Measured properties

When ZrSO (P213, 12 atoms per cell, diffraction) is measured, the volume of the unit cell is 184.8 Å³, or 15.40 Å³ per atom.